Computed values

At the PET-OMat-S+D3(BJ) (machine-learned potential) level, HgMg5S3Se3 (space group P3m1) shows a volume of 25 Å³/atom. At the HSE06 level, ordered InAs0.875P0.125 (space group F-43m) shows a volume of 28 Å³/atom. At the SevenNet-l3i5 (machine-learned potential) level, PtIn2SnO6 (space group R3) shows a volume of 13 Å³/atom. At the r2SCAN+D3(BJ)-ATM level, Ag3BrCl3Na (space group P4/mmm) shows a volume of 22 Å³/atom. At the r2SCAN level, Ca3Mg2Zn7 (space group R-3m) shows a volume of 20 Å³/atom. At the AM05 level, ordered Sc0.5In0.5N (space group P3m1) (uniaxially strained by -4.5% along [1-100]) shows a volume of 15 Å³/atom. According to PBEsol, Ge3O4 (space group Pbam) has a volume of 13 Å³/atom. According to r2SCAN, AlFeMnSi (space group Pmmm) has a volume of 12 Å³/atom. At the PBEsol level, CoFe4Ge (space group P4/mmm) shows a volume of 11 Å³/atom. According to r2SCAN, BaCrO8P2 (space group C2/m) has a volume of 13 Å³/atom. At the r2SCAN level, CuMg3Y4 (space group P4/mmm) shows a volume of 26 Å³/atom. According to r2SCAN+rVV10, S12V7 (space group C2/m) has a volume of 17 Å³/atom. According to r2SCAN, Al16CaHf15Ti16 (space group P-3m1) has a volume of 18 Å³/atom. According to r2SCAN, GeRu4Si2Ti (space group Pmmm) has a volume of 13 Å³/atom. At the SG4 level, CaPbHf2O6 (space group Imm2) shows a volume of 13 Å³/atom. According to r2SCAN, ScZr3N4 (space group Pm-3m) has a volume of 12 Å³/atom. At the PBEsol level, Y3BiO3 (space group C2/m) shows a volume of 18 Å³/atom. According to r2SCAN, Pt2Sr3Zn3 (space group Cmcm) has a volume of 25 Å³/atom. At the Stillinger-Weber (force field) level, CdHg5Se2Te4 (space group C2) shows a volume of 32 Å³/atom. According to MACE-MPA-0 (machine-learned potential), D022 TaAl3 (space group I4/mmm) has a volume of 15 Å³/atom. As measured, it has a volume of 15.75 Å³/atom (293 K, diffraction). At the r2SCAN+D3(BJ) level, PS2SeZn (space group P-1) shows a volume of 21 Å³/atom. At the r2SCAN+U level, Ba2La3Nb2O15Ti2 (space group P-3c1) shows a volume of 13 Å³/atom. At the r2SCAN level, H2K2S (space group I4/mmm) shows a volume of 20 Å³/atom. At the r2SCAN+U level, Cl6NaPuSr (space group P-31c) shows a volume of 30 Å³/atom. According to PET-MAD-S 1.6 (machine-learned potential), BiCuOTe (space group P4/nmm) (uniaxially strained by -0.75% along [100]) has a volume of 20 Å³/atom. According to HISS+SOC, Be3SeTe3Zn (space group Pm) ((100) biaxial strain, ε = +2%) has a volume of 23 Å³/atom. According to LDA, Ta2O5 (space group Cmmm) (started as P2/m) has a volume of 14 Å³/atom. When Ta2O5 (Pmmm) is measured, the volume is 12.73 Å³/atom (diffraction). At the rev-vdW-DF2 level, GeMoSe3Te (space group Pm) shows a volume of 23 Å³/atom. At the r2SCAN level, Sc2MoNi9 (space group P4/mmm) shows a volume of 12 Å³/atom. According to r2SCAN, Co6Si4Zr (space group P-6m2) has a volume of 12 Å³/atom. According to r2SCAN+rVV10, a chemically disordered alloy of SrMg2SbAs (space group P-3m1) has a volume of 27 Å³/atom. According to r2SCAN, LaPdPt2 (space group R-3m) has a volume of 19 Å³/atom.